Measured properties

[lab-measured] C4H2O4Pb (P-1, 44 atoms per cell, 293 K, diffraction): unit cell volume = 485.2 Å³
[lab-measured] AsF5 (hexagonal, P63/mmc, Z = 2): unit cell volume = 184.8 Å³
[lab-measured] KTiAsO5 (Pna21, 64 atoms per cell, diffraction): unit cell volume = 932.8 Å³
[lab-measured] CsSnBr3 (P4/mbm, Z = 2, 270 K, synchrotron X-ray powder diffraction): unit cell volume = 389.3 Å³